Sr4CaS5 (I4/mmm) / r²SCAN+rVV10 / C$_{V}$ at 50 K: 64 J/(mol K) / C$_{V}$ at 100 K: 156 J/(mol K) / C$_{V}$ at 200 K: 218 J/(mol K) / C$_{V}$ at 298 K: 235 J/(mol K) / C$_{V}$ at 600 K: 246 J/(mol K) / C$_{V}$ at 1000 K: 248 J/(mol K)
co-substituted Ag$_{9}$In$_{4}$ (Zn on 4/36 Ag sites, Sb on 5/16 In sites) / r2SCAN (remark: it fails the test of stability) / relative formation volume: -4.74 % / formation enthalpy: 0.0090 eV/atom / energy above competing phases: 0.0827 eV/atom
alpha-trigermanium tetranitride (Ge3N4) / r2SCAN / C$_{V}$ at 50 K: 11.2 J/(mol K) / C$_{V}$ at 100 K: 41.3 J/(mol K) / C$_{V}$ at 200 K: 86.1 J/(mol K) / C$_{V}$ at 298 K: 114.1 J/(mol K) / C$_{V}$ at 600 K: 152.6 J/(mol K) / C$_{V}$ at 1000 K: 165.9 J/(mol K)
a-(ZnO)$_{0.69}$(WO$_{3}$)$_{0.19}$(GeO$_{2}$)$_{0.12}$ / r²SCAN+rVV10 (remark: a learned potential made the glass) / lattice vibrational entropy at 300 K: 2.72 k_B per atom / phonon zero-point energy: 65.9 meV per atom
cubic Sc$_{3}$ZrN$_{3}$ (I$\bar{4}$3m, #217) / r2SCAN / energy above the convex hull: 51 meV per atom / cohesion energy: 6.42 eV per atom / D(E$_{F}$): 0.35 per eV per atom / bare electronic specific heat coefficient γ: 5.81 mJ/(mol K²) / mass per unit volume: 4.76 g/cm³
Ba16Zr7VO32 (P4/mmm) / harmonic phonons (r²SCAN, with PBEsol+U's Born charges) / r2SCAN ratio of the top to the bottom of the first phonon gap (1 if gapless): 1.03 / DFT-r2SCAN zero point energy: 47.5 meV per atom / harmonic vibrational entropy at 298 K from r2SCAN: 1546 J/(mol K) / harmonic heat capacity at 298 K by r2SCAN: 1198 J/(mol K)
cubic Ba$_{2}$CeRhO$_{6}$ (Fm$\bar{3}$m, #225) / r2SCAN / energy above the convex hull: 0.0 meV per atom / cohesion energy: 5.72 eV per atom / D(E$_{F}$): 0.42 per eV per atom / bare electronic specific heat coefficient γ: 10.0 mJ/(mol K²) / mass per unit volume: 6.86 g/cm³
GeS2 (Ibam) / r²SCAN+rVV10, harmonic, at constant volume / harmonic heat capacity at 298 K by r2SCAN: 65.4 J/(mol K); vs measured: GeS2 (phase not stated): heat capacity 15.702 cal/(mol K) (298 K)
tetragonal Y$_{2}$Ag$_{2}$Au (I4/mmm, #139) / r2SCAN / energy above the convex hull: 35 meV per atom / cohesion energy: 4.02 eV per atom / D(E$_{F}$): 0.54 per eV per atom / bare electronic specific heat coefficient γ: 6.35 mJ/(mol K²) / mass per unit volume: 8.93 g/cm³ / E$_{form}$ (SOC): -0.548 eV per atom
orthorhombic MnRh$_{5}$Ga$_{6}$ (Immm, #71) / PBEsol+DMFT / Sommerfeld constant: 15.52 mJ/(mol K²)
orthorhombic LaPd$_{10}$Cu$_{2}$ (Fmmm, #69) / r2SCAN / energy above the convex hull: 18 meV per atom / cohesion energy: 4.35 eV per atom / D(E$_{F}$): 0.90 per eV per atom / bare electronic specific heat coefficient γ: 27.6 mJ/(mol K²) / mass per unit volume: 10.66 g/cm³
a-Si$_{0.7}$B$_{0.23}$Ca$_{0.07}$O$_{1.34}$N$_{0.31}$ / r²SCAN+rVV10 (remark: a learned potential made the glass; the cells have voids) / lattice vibrational entropy at 300 K: 1.60 k_B per atom / phonon zero-point energy: 109 meV per atom
Mn4GaAl (Cmmm) / PBEsol+DMFT / Sommerfeld constant: 22.962 mJ/(mol K²)
CuAgZn6 (Pmm2) / r2SCAN / energy above the convex hull: 12 meV per atom / cohesion energy: 2.00 eV per atom / D(E$_{F}$): 0.21 per eV per atom / bare electronic specific heat coefficient γ: 3.92 mJ/(mol K²) / mass per unit volume: 8.37 g/cm³
monoclinic CePuBr$_{4}$ (P2/m, #10) / r²SCAN+rVV10 / energy above the convex hull: 78 meV per atom / cohesion energy: 4.17 eV per atom / D(E$_{F}$): 0.33 per eV per atom / bare electronic specific heat coefficient γ: 4.68 mJ/(mol K²) / mass per unit volume: 6.08 g/cm³
TiSe2 (P63mc) / PBEsol+DMFT / Sommerfeld constant: 2.358 mJ/(mol K²)
BaGdO3 (R-3c) / r2SCAN / energy above the convex hull: 122 meV per atom / cohesion energy: 5.86 eV per atom / D(E$_{F}$): 0.28 per eV per atom / bare electronic specific heat coefficient γ: 3.25 mJ/(mol K²) / mass per unit volume: 6.80 g/cm³
Fe14O15 (P-1) / r²SCAN+U / C$_{V}$ at 50 K: 72 J/(mol K) / C$_{V}$ at 100 K: 249 J/(mol K) / C$_{V}$ at 200 K: 493 J/(mol K) / C$_{V}$ at 298 K: 600 J/(mol K) / C$_{V}$ at 600 K: 687 J/(mol K) / C$_{V}$ at 1000 K: 710 J/(mol K)
monoclinic Zr$_{4}$Rh$_{3}$Pd (Pm, #6) / r2SCAN / energy above the convex hull: 1 meV per atom / cohesion energy: 6.22 eV per atom / D(E$_{F}$): 0.81 per eV per atom / bare electronic specific heat coefficient γ: 15.36 mJ/(mol K²) / mass per unit volume: 8.84 g/cm³
MgCu4Sn-type PrMgNi$_{4}$ / r2SCAN / energy above the convex hull: 0.0 meV per atom / D(E$_{F}$): 0.56 per eV per atom / bare electronic specific heat coefficient γ: 7.98 mJ/(mol K²) / mass per unit volume: 7.56 g/cm³ / net magnetic moment excluding 4f moments: 0.68 μB per formula unit
tetragonal TiPd$_{4}$In$_{3}$ (P4/mmm, #123) / r2SCAN / energy above the convex hull: 13 meV per atom / cohesion energy: 4.12 eV per atom / D(E$_{F}$): 0.56 per eV per atom / bare electronic specific heat coefficient γ: 10.48 mJ/(mol K²) / mass per unit volume: 10.01 g/cm³
monoclinic LiBeN (P2$_{1}$/c, #14) / r2SCAN / C$_{V}$ at 50 K: 1.2 J/(mol K) / C$_{V}$ at 100 K: 8.4 J/(mol K) / C$_{V}$ at 200 K: 29.1 J/(mol K) / C$_{V}$ at 298 K: 44.1 J/(mol K) / C$_{V}$ at 600 K: 63.9 J/(mol K) / C$_{V}$ at 1000 K: 70.5 J/(mol K)
cubic WFe$_{4}$Pd (F$\bar{4}$3m, #216) / r2SCAN / energy above the convex hull: 158 meV per atom / cohesion energy: 5.01 eV per atom / D(E$_{F}$): 0.69 per eV per atom / bare electronic specific heat coefficient γ: 9.78 mJ/(mol K²) / mass per unit volume: 11.21 g/cm³ / E$_{form}$ (SOC): 0.118 eV per atom
monoclinic La$_{8}$RhCu$_{2}$ (C2/m, #12) / r2SCAN / energy above the convex hull: 41 meV per atom / cohesion energy: 4.26 eV per atom / D(E$_{F}$): 0.81 per eV per atom / bare electronic specific heat coefficient γ: 21.0 mJ/(mol K²) / mass per unit volume: 6.85 g/cm³
orthorhombic Ta$_{2}$TiFe$_{3}$Co$_{3}$Si$_{3}$ (Imm2, #44) / PBEsol+DMFT / Sommerfeld constant: 81.67 mJ/(mol K²)
rock-salt TaC (Fm-3m) / r2SCAN / equilibrium volume at 300 K: 11.20 Å3/atom / ρ(300 K): 14.30 g/cm³ / B$_{static}$: 339 GPa / 0 K bulk modulus: 333 GPa / 300 K bulk modulus: 329 GPa / Cp at 300 K: 38.0 J/(mol K); vs measured: volume 11.04 Å³/atom (diffraction), density 14.65 g/cm³ (NaCl type, X-ray), bulk modulus 330 GPa (298 K, isothermal), heat capacity 36.76 J/(mol K) (rock salt (B1), 298 K)
orthorhombic Y$_{2}$Ru$_{3}$Si$_{5}$ (Ibam, #72) / r2SCAN / energy above the convex hull: 8 meV per atom / cohesion energy: 5.94 eV per atom / D(E$_{F}$): 0.16 per eV per atom / bare electronic specific heat coefficient γ: 3.7 mJ/(mol K²) / mass per unit volume: 6.37 g/cm³
CaMgCo2Si2 (P-3m1) / PBEsol+DMFT / Sommerfeld constant: 17.832 mJ/(mol K²)
tetragonal AcFeCoSi$_{2}$ (I$\bar{4}$m2, #119) / r2SCAN / energy above the convex hull: 47 meV per atom / cohesion energy: 4.91 eV per atom / D(E$_{F}$): 0.54 per eV per atom / bare electronic specific heat coefficient γ: 6.40 mJ/(mol K²) / mass per unit volume: 7.38 g/cm³ / E$_{form}$ (SOC): -0.468 eV per atom
KCuPO4 (Cmce) / r2SCAN / vibrational entropy S$_{vib}$ at T = 50 K: 14.0 J/(mol K) / vibrational entropy S$_{vib}$ at T = 100 K: 44.8 J/(mol K) / vibrational entropy S$_{vib}$ at T = 200 K: 100.8 J/(mol K) / vibrational entropy S$_{vib}$ at T = 298 K: 144.9 J/(mol K) / vibrational entropy S$_{vib}$ at T = 600 K: 243.6 J/(mol K) / vibrational entropy S$_{vib}$ at T = 1000 K: 326.2 J/(mol K)
tetragonal SrFe$_{4}$Al$_{8}$ (I4/mmm, #139) / r2SCAN / energy above the convex hull: 13 meV per atom / cohesion energy: 4.03 eV per atom / D(E$_{F}$): 0.48 per eV per atom / bare electronic specific heat coefficient γ: 14.7 mJ/(mol K²) / mass per unit volume: 4.38 g/cm³
tetragonal Sr$_{3}$Mo$_{2}$Se$_{7}$ (I4/mmm, #139) / PBEsol+DMFT / Sommerfeld constant: 69.22 mJ/(mol K²)